Calculated properties

crystal  symmetry  system  method  remark  result  measured
YRh<sub>3</sub>  Pm-3m  -  DFT-PBE  -  shear modulus 72 GPa; tensile modulus 187 GPa  -
Ge2SiO4(BO3)  P1  -  DFT-HSE06  -  calculated direct band gap 5.22 eV  -
GeSiC2  P-4m2  +2% biaxial strain in the (100) plane, other dimensions held  GFN1-xTB (tight binding)  -  E<sub>strained</sub> − E<sub>unstrained</sub> 13.00 meV atom⁻¹; average of the two in-plane principal stresses (tension taken as positive) 8.470 GPa  -
B1 strontium sulfide  -  +1.5% shear deformation between [001] and [110]  PBE+SOC  doubtful  effective mass of electrons 0.41 mₑ  -
Cs<sub>6</sub>MgP<sub>2</sub>Te  R-3m  -  DFT-PBE  -  cell volume per atom 51.1 A^3/atom  -
Ni<sub>5</sub>Sb  R32  -  DFT-r2SCAN  the magnetic order is undecided  highest magnetic moment on any atom 0.47 μ_B; saturation magnetisation μ_0M_s 0.00 T; absolute DOS spin polarization at E<sub>F</sub> 0.0 %; energy advantage of parallel spin alignment over the best alternative arrangement -1.6 meV per magnetic atom  -
MnThV2O8  I-4m2  -  r²SCAN+U  -  calculated direct band gap 3.19 eV  -
CdHgZn2S4  Cm  (010) surface, 5.9 Å film  PBE+D3  -  calculated band-gap energy 2.05 eV  -
PaHf<sub>2</sub>O<sub>6</sub>  P4<sub>2</sub>/mnm  -  DFT-PBE  -  highest magnetic moment on any atom 0.72 μ_B; saturation magnetisation μ_0M_s 0.09 T; absolute DOS spin polarization at E<sub>F</sub> 99 %; energy advantage of parallel spin alignment over the best alternative arrangement 4 meV per magnetic atom  -
C15 HfZn<sub>2</sub>  Fd-3m  +1.6% (001) biaxial strain, out-of-plane dimension fixed  PET-OMat-S (machine-learned potential)  -  E<sub>strained</sub> − E<sub>unstrained</sub> 6.483 meV atom⁻¹; average of the two in-plane principal stresses (tension taken as positive) 3.772 GPa  -
ilmenite-type calcium stannate  -  -  r²SCANh  -  calculated band-gap energy 4.72 eV  band gap = 4.4 eV (powder, optical absorption)
Ti<sub>2</sub>TaS<sub>3</sub>  P-6m2  -  DFT-r2SCAN  -  cell volume per atom 14.9 A^3/atom  -
Cl|Si1Ge3Si1|NC at +1% strain with 24.5×10¹² holes per cm²  -  -  Ours   (LDA, charged gate)  -  electric-field-induced change in E<sub>g</sub> -26 meV; gate electrode voltage -2.79 V; capacitance equivalent thickness 1.60 nm  -
magnesium germanium nitride  R-3m  -  DFT-PBEsol  -  minimum optical phonon frequency ω<sub>min</sub> at the Γ point (imaginary modes negative) 213.3 cm⁻¹  -
HI  P-4  -  r²SCAN+rVV10  -  magnetic moment 0.00 μ_B/atom  -
Ca2Cu2Br  P63/mmc  -  r²SCAN+rVV10  -  spin polarization P of the electric current (P < 0 for minority spin) 0.0 %; rms electron velocity at the Fermi level 6.20 10⁵ m/s; min. plasma freq. over all directions 0.84 eV; resistivity × mean free path (ρλ) 19.4 10⁻¹⁶ Ω m²; ρλ along the best axis 13.2 10⁻¹⁶ Ω m²; resistivity scaling figure of merit ρ<sub>0</sub> × λ (worst axis) 322.7 10⁻¹⁶ Ω m²  -